Within PBEsol+D3(BJ), gallium aluminum phosphide (Ga2AlP3) (space group P3m1) is found to have a calculated band gap of 1.4 eV.
Pt3Si (space group Cmcm) was studied in r²SCAN, where its calculated band gap equals 0.0 eV.
CsSeH (space group P2_1/m) was studied in HSE06, where its calculated band gap equals 3.4 eV.
Within HSEsol, strontium indium oxide (Sr2In2O5) (space group C2/m) is found to have a calculated band gap of 3.0 eV.
Within PBEsol, the Zr-Zn-Cu compound ZrZnCu (space group P-6m2) is found to have a calculated band gap of 0.0 eV.
Sr3GeP4 (space group Pnma) was studied in HSE06, where its calculated band gap equals 1.3 eV.
Within r²SCAN, strontium niobium nitride (Sr2NbN3) (space group C2/c) (spin polarization neglected) is found to have a calculated band gap of 2.7 eV.
cesium potassium zinc arsenide (CsKZn2As2) (space group P-3m1) was studied in HSE12, where its calculated band gap equals 1.3 eV.
the Ho-Tc-Al compound HoTcAl (space group Imma) was studied in r²SCAN (remark: 4f levels left out), where its calculated band gap equals 0.0 eV.
Within LC-ωPBE, ThOSe (space group P4/nmm) (r²SCAN-relaxed geometry) is found to have a calculated band gap of 6.1 eV. When it is measured, the band gap is 1.65 eV (single crystal, single-crystal optical absorption).
tantalum oxide (TaO2) (space group I4_1/a) was studied in HSE06, where its calculated band gap equals 1.4 eV. As measured, TaO2 (P42/mnm) has a band gap of 0.3 eV (film, spectroscopic ellipsometry).
Within HSE06, rutile NiF2 (space group P4_2/mnm) is found to have a calculated band gap of 6.0 eV. In experiments on NiF2 (P42/mnm), the band gap is 9.0 eV.
NaHP2O6 (space group C2/c) was studied in HSE06, where its calculated band gap equals 7.3 eV.
Within HISS, InGa2BSb4 (space group R3m) (4 GPa) is found to have a calculated band gap of 0.0 eV.
AgScSn2Te4 (space group P2/m) was studied in HSE06, where its calculated band gap equals 0.1 eV.
Sc2GaN3 (space group C2/m) (on the lattice of Sc2InN3) was studied in HSE06, where its calculated band gap equals 1.8 eV.
barium oxide (BaO) (space group P-6m2) was studied in HSE06, where its calculated band gap equals 3.5 eV. When BaO (phase not stated) is measured, the band gap is 3.98 eV (2 K, direct, at X).
Within HISS, the Ag-Cu compound AgCu6 (space group Immm) is found to have a calculated band gap of 0.0 eV.
Within LC-ωPBE, Sc3AlN4 (space group Pm-3m) (at 6 GPa) is found to have a calculated band gap of 6.3 eV.
Na2HPO3 (space group P2_1/c) was studied in r²SCAN, where its calculated band gap equals 6.5 eV.
C14H12BBrN2O2 (space group C2/m) was studied in HSE06, where its calculated band gap equals 3.6 eV.
Within LMBJ, BN (space group P63/mmc) (started as NiAs type) is found to have a calculated band gap of 2.2 eV. When BN (hexagonal, P63/mmc) is measured, the band gap is 6.4 eV (approximate).
Within HSE06, Bi2Te2Se (space group P2_1/m) is found to have a calculated band gap of 0.6 eV. When Bi2Te2Se (kawazulite, rhombohedral tetradymite-type, R-3m) is measured, the band gap is 0.3 eV (single crystal, 295 K, infrared reflectance with Kramers-Kronig analysis).
manganese bromide (MnBr2) (space group C2/m) was studied in HSE06, where its calculated band gap equals 4.4 eV. Experimentally, MnBr2 (P-3m1) has a band gap of 4.4 eV (film, 1 layer, 1.7 K, scanning tunnelling spectroscopy).
Within HSE06, BaDy2PdO5 (space group P4/mbm) (remark: 4f levels left out) is found to have a calculated band gap of 3.9 eV.
Within HSE06, Rb2AgI3 (space group Pnma) is found to have a calculated band gap of 3.7 eV.
Within HSE06, potassium thallium chloride (KTlCl4) (space group I4_1/a) is found to have a calculated band gap of 3.6 eV.
uranium tantalum oxide (UTa2O8) (space group C2/m) was studied in HSE06, where its calculated band gap equals 4.0 eV.
Within HSE06, HfAs2O7 (space group C2/c) is found to have a calculated band gap of 6.0 eV.
barium strontium lead selenide (BaSrPb2Se4) (space group P2/m) was studied in RS-DDH, where its calculated band gap equals 2.1 eV.
magnesium gallium fluoride (MgGaF5) (space group C2/c) (under biaxial strain of -3.6% in the (100) plane) was studied in revM06, where its calculated band gap equals 10.6 eV.
Nd3Sb5O12 (space group I-43m) was studied in HSE06 (remark: 4f levels left out), where its calculated band gap equals 4.3 eV.